- SnKP in P6₃mc: GW (G0W0 from PBE) computed band gap 1.65 eV
- B2 AgMg in Pm3̄m: PET-OMat-S (machine-learned potential) bulk modulus 62 GPa [experiment: bulk modulus 68.6 GPa (beta', single crystal, 77 K, from single-crystal elastic constants)]
- PtP₂H₂ in Pbca: r2SCAN+rVV10 density 6.44 g/cm³, cohesive energy 3.97 eV/atom
- Ir₃La in R3̄m: r²SCAN density 16.02 g/cm³, energy above competing phases 4 meV/atom, cohesive energy 6.91 eV/atom, states at Fermi level 0.81 per eV per atom
- Ca2SBr2 in R-3m: r2SCAN+rVV10 density 3.22 g/cm³, energy above competing phases 9 meV/atom, cohesive energy 4.46 eV/atom
- MnNaAsPO₇ in P1: r²SCAN volume 11.6 Å³ per atom
- VZrCsF₇ in Cmcm: r²SCAN density 4.33 g/cm³, cohesive energy 5.30 eV/atom
- fluorite-type SrCl₂, (001) plane strained biaxially by +2%: PET-OMat-S (machine-learned potential) lowest optical phonon at the zone centre (negative if imaginary) 115.8 cm⁻¹
- Mo₂NbRbTe₃ in P2₁/m: r²SCAN density 6.06 g/cm³, energy above competing phases 10 meV/atom, cohesive energy 4.22 eV/atom
- VLiO₃ in P2₁/m, spin polarisation off: r²SCAN density 3.62 g/cm³, cohesive energy 5.40 eV/atom [experiment: VLiO3 (C2/c): density 3.005 g/cm³ (single crystal, Archimedes)]
- Na4Al3Ge3O12I in P-43n, temperature: 300: r²SCAN lattice thermal conductivity in its best direction at 300 K by the Boltzmann equation in r2SCAN 2.55 W/(m K), mean lattice thermal conductivity with one isotope of each element at 300 K by the Boltzmann equation in r2SCAN 2.56 W/(m K), share of the heat-carrying phonons' scattering that is by four-phonon collisions at 300 K by the Boltzmann equation in r2SCAN 20 %, free path beyond which half of the heat is carried at 300 K by the Boltzmann equation in r2SCAN 66.4 nm
- hexagonal MnFeP in P-62m: GGA-PBE largest atomic moment 2.76 μB, magnetisation 1.40 T, size of the spin polarisation at Fermi level 78 %, lead of parallel spins over the best other order 10 meV per magnetic atom [experiment: MnFeP (Pnma): ordered moment 2.6 μB (for Mn)]
- In₂ScYN₄ in P4mm: PET-OMat-S (machine-learned potential) lowest optical phonon at the zone centre (negative if imaginary) 92.68 cm⁻¹
- Ga₂O₃ in Cc: r²SCAN volume 10.3 Å³ per atom [experiment: Ga2O3 (C2/m): volume 10.44 Å³/atom (273 K, diffraction)]
- SnHgF₈ in P1̄: optB86b-vdW density 5.45 g/cm³, energy above competing phases 71 meV/atom
- Ir₃NiRe₂ in P6̄2m: r²SCAN volume 13.7 Å³ per atom
- LiBe2F5 in Ccc2: r2SCAN+rVV10 density 1.44 g/cm³, cohesive energy 5.13 eV/atom
- CrFe₃Li₄O₈ in R3̄m, element: Fe: r2SCAN+U+V mean U by linear response in r2SCAN 4.69 eV, mean V to the ligands by linear response in r2SCAN 0.75 eV
- TiNbGe in P4/nmm: r²SCAN density 7.21 g/cm³, cohesive energy 5.56 eV/atom, states at Fermi level 0.47 per eV per atom
- B2 AlRh in Pm3̄m: r2SCAN, harmonic lowest optical phonon at Γ (negative if imaginary) by r2SCAN 290 cm⁻¹, highest phonon at Γ without the LO shift by r2SCAN 290 cm⁻¹, lowest phonon among the waves that double the cell (negative if imaginary) by r2SCAN 140 cm⁻¹, most imaginary phonon (negative, or 0 if there is none) by r2SCAN 0 cm⁻¹, top of the phonon spectrum by r2SCAN 411 cm⁻¹, mean phonon frequency by r2SCAN 239 cm⁻¹
- SnGaLiSe₄ in I4̄: r2SCAN+rVV10 computed band gap 2.12 eV
- w-AlN, at p = 4.5 GPa: GW (G0W0 from PBE) computed smallest direct gap 5.860 eV [experiment: AlN (P63mc) at ambient pressure: band gap 6.3 eV (direct)]
- Mg2RhH7 in R-3m: r²SCAN net moment 0.00 μB per atom
- TaGe in P6₃/mmc: SCAN computed band gap 0.00 eV
- Ca2Pd3Ge in R-3m, (10-11) surface: r²SCAN work function 2.78 eV
- TlYS2 in R-3m, on the lattice of KYS2: GLLB-SC mean electron mass 0.79 electron masses
- CaPbF4 in P4/mmm: WC hole mass (harmonic mean over directions) 2.417 m_e
- VSc₃H₁₁ in P4/mmm, double counting: fixed, kelvin: 600: PBEsol+DMFT at 600 K with a fixed double counting magnetic ions' share of the states at the poorer edge of the gap by DMFT, taken as 0 if there is no gap or a wide band sets it 0.0 %
- NaRb₂AsBr₆ in Fm3̄m: r2SCAN+rVV10 energy of formation -1.34 eV per atom
- K₃CO₃F in R3̄c: r²SCAN (remark: without LO-TO splitting) top optical phonon 1412 cm⁻¹
- Mo₂NbW in P2/m, constrained to the TaNbMo₂ lattice: LDA density of states within about 0.2 eV of the Fermi level 0.471 states/eV per atom, mean Fermi velocity 7.257 10⁵ m/s
- L12 Ir₃Hf, (001)-plane biaxial strain: +2.4%, cell clamped out of plane: GGA-PBEsol density of states within about 0.2 eV of the Fermi level 0.728 states/eV per atom, mean Fermi velocity 4.798 10⁵ m/s, Drude plasma energy (mean over directions) 5.865 eV, Drude plasma energy (in the basal plane) 5.774 eV, Drude plasma energy (along c) 6.043 eV, resistivity times mean free path, ρλ (mean over directions) 8.124 10⁻¹⁶ Ω m²